First-principles data

compound	space group	case	method	result	experiment
BaSbO3	#148	-	GW (G0W0 from r2SCAN)	computed smallest direct gap 2.957 eV	BaSbO3 (breathing-distorted cubic perovskite, Fm-3m): smallest direct gap 2.54 eV (powder, 300 K, diffuse reflectance spectroscopy)
In5NP4	#160	-1.5% [0001] uniaxial strain	HISS	computed smallest direct gap 0.413 eV; energy relative to the unstrained cell 2.287 meV/atom; uniaxial stress, positive in tension -2.099 GPa	-